Computed values

- NaTaF4 [P21/c]: HSE06 calculated min. direct gap 2.29 eV
- KPt4P [P-1]: r²SCAN calculated band-gap energy 0.0 eV
- Zn3SeTe2 [P3m1]: LDA softest optical mode frequency at q = 0 (negative if unstable) 39.64 cm-1
- W3MoTe8 [Pm], I substituting for Te (site 8 of 8), 1 in 16: LDA DOS near EF (about ±0.4 eV) 0.313 states/eV per atom
- cadmium(II) fluoride, sheet, +1.6% uniaxial strain along the shortest lattice vector: PBE energy difference ΔE with respect to the unstrained lattice 0.797 meV per atom, σ2D (uniaxial, tensile positive) 0.578 N/m
- cobalt(IV) fluoride [Cmce]: r²SCAN calculated density 3.61 g/cm³, E_coh 3.37 eV per atom
- BAs, doped with 10^18.87 cm⁻³ Be, grown at 900 °C with anion share 0.33: VASP (PBEsol with hybrid band edges) log10 hole carrier concentration (cm-3) 18.87, acceptor binding energy 0.0474 eV, dopant supersaturation -0.166 eV
- Lu4Cu3ZnO12 [Pm]: r²SCAN (remark: the magnetic order is undecided) magnetic moment 0.0 Bohr magnetons per atom
- NaBaSb [P-62m]: r2SCAN+rVV10 magnetic moment 0.0 Bohr magnetons per atom
- ordered Sn0.5Ge0.5Te [R-3m], ε_biax = +0.8% in the (0001) plane: r²SCAN energy difference ΔE with respect to the unstrained lattice 0.902 meV per atom, half-trace of the in-plane stress tensor (compression negative) 0.665 GPa
- RbTlNi4S4 [P4/mmm]: r2SCAN+rVV10 mean atomic volume 18 Å³/atom
- CuInSi2As4 [I-4]: r²SCAN calculated density 4.98 g/cm³, energy relative to competing phases -4 meV per atom, E_coh 3.57 eV per atom
- lithium magnesium nitride [F-43m]: PBEsol Hill shear modulus 84.80 GPa, polycrystalline Young's modulus (Hill) 199.4 GPa, single-crystal elastic constant C11 268.5 GPa, single-crystal elastic constant C12 19.57 GPa, single-crystal elastic constant C44 65.29 GPa
- HfTiNbN3 [P3m1]: LDA (VWN) calculated band-gap energy 0.0 eV
- LiZnP [F-43m]: PET-MAD-S 1.6 (machine-learned potential) mean atomic volume 16 Å³/atom; vs lab value: volume = 16.08 Å³/atom (diffraction)
- La2Ti3Si2O13 [P1]: HSE06 calculated band-gap energy 4.0 eV
- LiTaSiO5 [Cc]: r²SCAN calculated density 5.13 g/cm³, energy relative to competing phases 11 meV per atom, E_coh 6.53 eV per atom
- KSrMo2O6 [I-4m2]: r2SCAN+U enthalpy of formation -2.4 eV per atom
- ScGa5(BO3)6 [P-1]: G0W0 with the Bethe-Salpeter equation (from r2SCAN) calculated optical band gap (G0W0-BSE) 6.69 eV, calculated binding energy of the exciton associated with the optical gap 0.63 eV
- Cs4Ge3S3 [Fmm2]: PET-OMat-S (machine-learned potential) (remark: without LO-TO splitting) highest Γ-point phonon frequency 352 cm-1
- LaCo2B2 [I4/mmm], under uniaxial strain of +3% in the [001] direction, other dimensions fixed: CHGNet 0.3.0 (machine-learned potential) softest optical mode frequency at q = 0 (negative if unstable) 72.33 cm-1
- Al3PAs2 [P3m1], ε_biax = +2% in the (10-10) plane: PBEsol c 9.920 Å, calculated density 3.191 g/cm³, average distance from each atom to its closest neighbor 2.429 Å, shortest bond length from Al to its first coordination sphere 2.405 Å, maximum first-shell Al–neighbour separation r_max 2.495 Å, lattice strain perpendicular to the (10-10) planes -1.337 %
- D022-TiGa3, ε_biax = -0.5% in the (001) plane: rev-vdW-DF2 DOS near EF (about ±0.2 eV) 0.356 states/eV per atom, Fermi velocity averaged over the Fermi surface 5.600 10⁵ m/s, energy difference ΔE with respect to the unstrained lattice 0.696 meV per atom, half-trace of the in-plane stress tensor (compression negative) -1.281 GPa
- Na2FeAuAs2 [P-4m2]: r²SCAN calculated density 6.12 g/cm³, energy relative to competing phases 67 meV per atom, E_coh 3.02 eV per atom
- GaV3O6 [P1]: HSE06 spin-alignment-induced bandgap narrowing in HSE06 0.35 eV, HSE06 energy gap of the FM spin configuration 2.09 eV
- Na3OCl [Pm-3m], +1.5% biaxial strain in the (001) plane: HSE06@PBE calculated lowest direct bandgap 3.630 eV
- Sc2Ni4PbSn [P4/mmm]: PBEsol, fully quasi-harmonic PBEsol orientation-averaged coefficient of linear thermal expansion α at room temperature in the full quasiharmonic approximation 17.3 ×10⁻⁶ K⁻¹
- Sc2TaNbO8 [Cmmm], 1 + 1 superlattice: PBE mean atomic volume 12 Å³/atom
- ReCuAl2 [Fm-3m]: r²SCAN enthalpy of formation -0.1 eV per atom
- fluorite-type LuH2 [Fm-3m], at 8 GPa: PBEsol electron-phonon resistivity at 300 K 10 μΩ·cm; vs lab value: LuH2 (cubic fluorite, Fm-3m) at ambient pressure: resistivity = 9.3 μΩ cm (295 K, four-probe resistivity)
- KUWO6 [P4/nmm]: r2SCAN+U maximum local magnetic moment 0.86 μB, saturation magnetization 0.00 T, min(E_non-FM) − EFM -1 meV per magnetic atom
- niobium(IV) chloride [C2/m]: HSE06 calculated band-gap energy 2.0 eV